PtCo3Ni (R3m), -1.5% uniaxial strain along [010]
functional: r2SCAN
average DOS within approximately ±0.2 eV of the Fermi level: 0.943 states/eV per atom
spin polarization ratio near the Fermi energy: -71.11 %
max. atomic spin moment m_s: 1.953 μB

YNi2B2C (#139), -1.2% biaxial strain in the (100) plane
functional: r2SCAN
average DOS within approximately ±0.2 eV of the Fermi level: 0.467 states/eV per atom
ħω_p (directional average): 4.758 eV
direction-averaged resistivity scaling figure of merit (ρ_0λ): 9.943 10⁻¹⁶ Ω m²
energy relative to the unstrained structure: 2.548 meV atom⁻¹
avg. in-plane stress (+ = tension): -3.521 GPa
measured: unstrained YNi2B2C (I4/mmm): plasma energy = 4.25 eV (by reflectance and electron energy loss)

ZrIn2Ga (I4/mmm)
functional: PBEsol+SOC
average DOS within approximately ±0.2 eV of the Fermi level: 0.311 states/eV per atom
⟨v_F⟩: 6.984 10⁵ m/s

TiRh5 (#65), at 15 GPa
functional: HISS
average DOS within approximately ±0.2 eV of the Fermi level: 0.551 states/eV per atom